First-principles data

Crystal; Symmetry; Functional; Result; expt.
TiSe5; P21/m; r2SCAN+D4; "solar absorptance αs (flat surface) 58 %; plasmonic figure of merit −ε′/ε″ at 633 nm 0.20; reflectance at 633 nm 49 %; reflectance difference between polarizations at 633 nm 41 points"; -
tetragonal Sn5As4P; I4/mmm, #139; r2SCAN meta-GGA; "Re εr at 633 nm wavelength -10; imaginary dielectric function ε2(633 nm) 55"; -
monoclinic BaMnH2Cl8; C2/m, #12; r2SCAN+U+rVV10; theoretical minimum direct band gap 1.16 eV; -
In2Al3P5; I-4m2; r2SCAN meta-GGA; me* 0.38 m_e; -
hexagonal WPd3; P63/mmc, #194; DFT (PBEsol); "density of electronic states g(E) within roughly 0.2 eV on either side of the Fermi level 0.760 states/eV per atom; isotropic shear modulus μ (Hill approximation) 99.38 GPa; E_Hill 263.5 GPa; second-order elastic constant C11 405.7 GPa; second-order elastic constant C12 198.9 GPa; second-order elastic constant C13 153.3 GPa"; -
trigonal Rb3Ag2CdCl9; P-3m1, #164; r2SCAN+rVV10; "nearest-neighbour Ag–Cl distance 2.52 angstrom; nearest-neighbour Cd–Cl distance 2.57 angstrom; nearest-neighbour Rb–Cl distance 3.59 angstrom"; -
monoclinic C10H8Cl2O3; Cc, #9; r2SCAN+rVV10; energy separation ΔE to the next valence band 0.00 eV; -
interface between Mo5Si3 and Si (111), with segregated In; -; r2SCAN meta-GGA; interfacial energy 1.37 J/m^2; -
MnSb2O6Se; C2/c; r2SCAN+U; "average Bader volume per Mn atom 11.1 Å^3; average Bader volume per Sb atom 20.1 Å^3; average Bader volume per O atom 14.1 Å^3; average Bader volume per Se atom 15.1 Å^3"; -
orthorhombic RbCu2TaTe4; Pma2, #28; r2SCAN meta-GGA; "shear modulus 10 GPa; modulus of elasticity in tension 25 GPa"; -
trigonal Cs3H2F; P-3m1, #164; DFT (PBEsol); compression modulus 14 GPa; -
T2-MgAl2C2; P-3m1; r2SCAN meta-GGA; atomic volume 11.4 Å³ per atom; volume = 11.49 Å³/atom (298 K, diffraction)